Computed values

formula & symmetry & system & functional & remark & net magnetic moment μ [μ_B/atom] & measured \\
\hline
Ni6NdCa & P3m1, trigonal & - & r2SCAN & 4f moments left out; the magnetic order is undecided & 0.20 & - \\
Mn8SeTe7 & P3m1, trigonal & - & r2SCAN & not the ground state & 2.50 & - \\
SiMnSe4 & C2/m, monoclinic & -0.5% equibiaxial strain in (100) & HSE12s & - & 0.50 & - \\
Sc11Ni4Ga9 & Cmmm & - & r2SCAN & - & 0.00 & - \\
WNi9Zn2 & P4/mmm & - & r2SCAN & - & 0.00 & - \\
UPb2KBr8 & P2/m, monoclinic & - & r2SCAN+U & - & 0.25 & - \\
NbK4B3N6 & Im-3m, cubic & - & r2SCAN & - & 0.00 & - \\
CoCdS2 & P-4m2, tetragonal & - & LAK & not the ground state & 0.74 & - \\
InSr3O & C2/m, monoclinic & - & r2SCAN+rVV10 & - & 0.10 & - \\
Ni8Sc5Lu3 & Pm-3m, cubic & - & r2SCAN & - & 0.00 & - \\
Ni3TiSb2P6O24 & R3, rhombohedral & - & r2SCAN+U & - & 0.06 & - \\
GaIr3Fe4 & P-6m2, hexagonal & - & r2SCAN & - & 0.73 & - \\
CrP4 & C2/c, monoclinic & - & vdW-DF2 & in its own antiferromagnetic order & 0.00 & - \\
AgCu2P2 & P1, triclinic & - & r2SCAN+rVV10 & - & 0.00 & - \\
NbCrN & P4/nmm, tetragonal & - & r2SCAN & - & 0.00 & - \\
GaCo2Fe & P4/mmm, tetragonal & - & LDA & - & 1.18 & GaCo2Fe (Fm-3m): saturation moment per atom 1.292 μB \\